DFT results

Within r2SCAN+rVV10, NpAuKSe3 (space group Cmcm) is found to have a first-neighbor distance r(Au–Se) of 2.55 Å, a first-neighbor distance r(Np–Se) of 2.86 Å and a first-neighbor distance r(K–Se) of 3.30 Å. Within optB88-vdW, Ba2HFCl2 (space group P-4m2) (remark: doubtful) is found to have a direction-averaged hole mass mh (harmonic mean) of 3.709 m₀. Zn0.5Cd0.5S/Ge on Ge(110) was studied in HSE06 + spin-orbit coupling (remark: this method failed a lab check: barrier for electrons), where its conduction band offset Ec(Ge) − Ec(Zn0.5Cd0.5S) equals 0.208 eV. RuCaC (space group P4/nmm) (pressurized to 1.5 GPa) was studied in hybrid DFT (HSE06), where its mean atomic volume equals 19 Å^3/atom. Within DFT (r2SCAN), Y3Mg3IrPt2 (space group P-62m) is found to have a mean atomic volume of 21 Å^3/atom. Within hybrid DFT (HSE06), TlCd2NpO6 (space group R3) is found to have a computed E_gap of 2.0 eV. Within Boltzmann equation in r2SCAN, with Mn's mass set to 40.1, Ca4MnO5 (space group R-3m) (temperature: 300, grain: 50, mass of: Mn, mass: 40.1) (remark: without scattering by spins) is found to have a phonon thermal conductivity along the b axis at T = 300 K from r²SCAN Boltzmann transport calculations with the mass of one atomic species modified of 7.12 W m⁻¹ K⁻¹, a r²SCAN Boltzmann transport lattice thermal conductivity κ_lat along c at 300 K with an artificial mass for one element of 5.10 W m⁻¹ K⁻¹ and a mean LTC at 300 K and 50 nm grain size from BTE calculations with the r2SCAN meta-GGA after changing one element's atomic mass of 4.95 W m⁻¹ K⁻¹. Ca2ZnGa (space group Amm2) was studied in DFT (r2SCAN), where its modulus of the gallium nuclear quadrupole coupling e²Qq/h equals 34.2 MHz and its max. NQR freq. (Ga) equals 18.3 MHz. Within DFT (r2SCAN), the (0001) surface plane of V3N2 (space group R-3c) (thickness t = 9.4 Å) is found to have a DOS within ~0.2 eV of EF of 0.735 states/eV per atom. Within r2SCAN+rVV10, C12H14F3NO4SSn (space group P-1) is found to have a computed minimum direct energy gap of 2.44 eV and a computed E_gap with SO coupling of 2.38 eV. RuAu2Br6 (space group R-3) was studied in PBEsol+DMFT, where its computed E_gap equals 0.0 eV. Ag2CO3 (space group P21/m) was studied in DFT (r2SCAN), where its second-order elastic constant C11 equals 61.6 GPa, its second-order elastic constant C12 equals 44.1 GPa, its second-order elastic constant C13 equals 56.4 GPa, its second-order elastic constant C22 equals 165 GPa, its second-order elastic constant C23 equals 96.6 GPa and its second-order elastic constant C33 equals 129 GPa. Within DFT (r2SCAN), AlF3 (space group Cmmm) is found to have an elastic shear modulus of 49.1 GPa, a Young's modulus (Y) of 125 GPa, a Poisson coefficient of 0.27, a mass density of 2.81 g/cm³, a bulk modulus of 78.7 GPa and a universal anisotropy index A^U of 2.1. As measured, AlF3 (R-3c) has a density of 3.197 g/cm³ (293 K) and a bulk modulus of 53.06 GPa (powder, 295 K, diamond-anvil X-ray diffraction). CuRbSi2 (space group P4_2/mmc) was studied in hybrid DFT (HSE06), where its mass density equals 1.885 g/cm³, its a-axis lattice constant equals 6.480 Å and its average first-shell bond length around the Si site equals 2.059 Å. Within r2SCAN+rVV10, a Nb(110) (Im-3m)/AlN(10-10) (P6_3mc) junction is found to have a d_min (film–substrate) of 2.13 Å and an interface dipole of 0.944 eV. Within r2SCAN+rVV10 shifted to the HSE06 gap, Rb2PmPuTe4 (space group P2/m) (remark: 4f levels left out) is found to have a computed blueshift of the absorption onset from the bandgap of 0.19 eV, a threshold energy for direct absorption of 10 per micrometer of 2.77 eV, a direct absorption coefficient at 589 nm of 1.0 per μm and an ideal PCE at 0.5 μm absorber thickness (direct transitions only) of 18.9 %.